{"compound": "lanthanum scandate (LaScO3)", "space_group": "P-6m2", "system": "neutral Sc antisite on the La site (Sc_La), 45-atom cell", "measured": "undoped LaScO3 (Pnma): band gap 6.0 eV (onset of optical conductivity)", "method": "rSCAN", "theoretical widest band gap in the vicinity of the Fermi level [eV]": 1.962, "theoretical energy gap between occupied and unoccupied states [eV]": 1.962}